First-principles data

Crystal, Symmetry, Method, Volume at 300 K with vibrations by r2SCAN [Å³ per atom], observed
InGaS3, #36, "r2SCAN+rVV10, at 300 K with vibrations", 22.52, -
CaBe2N2, I4/mcm, "r2SCAN, at 300 K with vibrations", 10.66, volume 10.64 Å³/atom (diffraction)
MgZr2O5, #63, "r2SCAN, at 300 K with vibrations", 13.61, -
Sc2Si, #62, "r2SCAN, at 300 K with vibrations", 20.67, -